Computed values

Compound, Symmetry, System, Theory, Remark, Result, expt.
CrPI, -, "2D form, bilayer, one layer rotated by 180°, P at the hollow site", rev-vdW-DF2, -, N(E) within ~0.2 eV of EF 0.630 states/eV per atom; spin polarization P close to the Fermi level 99.03 %; largest single-site spin moment (m_max) 2.362 Bohr magnetons; bilayer E_bind per unit area 0.536 J/m^2, -
La2O2Se, P-3m1, -, r2SCAN, -, enthalpy of formation -3.40 eV per atom, -
LiNbO3-type SnMgO₃, -, -, HSE06, -, V/N 11.1 A^3/atom, -
IrCsF₄, "P4/mbm, no. 127", -, r2SCAN+rVV10, -, enthalpy of formation -2.10 eV per atom, -
ReSr₂O₅, "C2/m, no. 12", -, r2SCAN, -, first-stage gravimetric O₂ release capacity 1.4 %, -
PrN2, I4/mmm, -, r2SCAN, 4f moments left out, magnetic moment 0.19 μB per atom, -
LaKTe₂, "P3̄m1, no. 164", -, HSE06, -, calculated smallest direct gap 2.81 eV, -
"SnSe, doped with 10^19.08 cm⁻³ Na, grown at 310 °C with anion share 1", -, -, r2SCAN, -, log10 of the hole concentration in cm⁻³ 19.47; acceptor energy level 0.00104 eV; μ − μ_sat -0.184 eV, -
PtBa₂, "R3̄m, no. 166", -, r2SCAN, -, V/N 46.0 A^3/atom, -
CrAuO₂(112̄0) surface, "R3̄m, no. 166", 7.6 Å thick film, vdW-DF-C09, -, largest single-site spin moment (m_max) 2.912 Bohr magnetons, -
Mn3O2(PO4)2, P-1, -, r2SCAN+U, -, density ρ 3.83 g/cm^3, -
NaCl-type SrO, -, -, LDA, -, V/N 16.3 A^3/atom, volume = 14.99 Å³/atom (diffraction)
Sr2Sb2O2Se3, C2/m, -, r2SCAN, -, heavier-carrier mean m* 0.37 m₀, -
NbCaO₃, "Imma, no. 74", -, r2SCAN, -, width of the transparency window above the lowest plasmon 2.67 eV; width of the spectral range with hyperbolic behavior 0.00 eV; chroma 50; CIE 1976 lightness (L*) 41; color coordinate a* 42; CIE 1976 colour parameter b* 27, -
MoGeSi, "P4/nmm, no. 129", -, r2SCAN, -, density ρ 7.26 g/cm^3; cohesive energy 5.04 eV per atom; DOS(EF) 0.117 per eV per atom, -
Mn₃GeSeS₃, "R3m, no. 160", -, r2SCAN+rVV10, -, electron DOS mass 0.47 m₀; electron effective mass in the lightest direction 0.36 m₀; electron effective mass in the heaviest direction 0.49 m₀; vertical energy gap from the conduction band edge to the next band up 0.07 eV; hole DOS mass 0.10 m₀; hole effective mass in the lightest direction 0.10 m₀, -
NaSnS, P-3m1, -, r2SCAN+rVV10, -, enthalpy of formation -0.78 eV per atom, -
UCuO₄, "P2₁/c, no. 14", -, r2SCAN, -, density ρ 7.72 g/cm^3; E_hull (compound itself excluded from the hull) 6 meV/atom; cohesive energy 5.86 eV per atom, -
HgK₂O₂, "I4/mmm, no. 139", -, the Bethe-Salpeter equation (on r2SCAN's bands), -, lowest singlet exciton binding energy from the Bethe–Salpeter equation 1.457 eV; exciton singlet–triplet splitting 416.3 meV, -
Bi₃Pt₂Rh, "P3m1, no. 156", -, r2SCAN+D4, -, magnetic moment 0.00 μB per atom, -
PtLaGe₃, "I4mm, no. 107", -, PBE, -, V/N 20.7 A^3/atom, -
GeAsTe, "P3m1, no. 156", -, r2SCAN, -, enthalpy of formation 0.16 eV per atom, -
ZnO, F-43m, at 3 GPa, GW (G0W0 from PBE), -, calculated minimum direct energy gap 1.873 eV, "ZnO (zinc blende, F-43m) at ambient pressure: band gap = 3.27 eV"
SnHgDy₂, "Fm3̄m, no. 225", -, "a learned potential, at 300 K with vibrations, on a structure that the potential relaxed and DFT didn't", -, vibrationally corrected equilibrium volume at room temperature (machine learning interatomic potential) 25.46 A^3/atom, -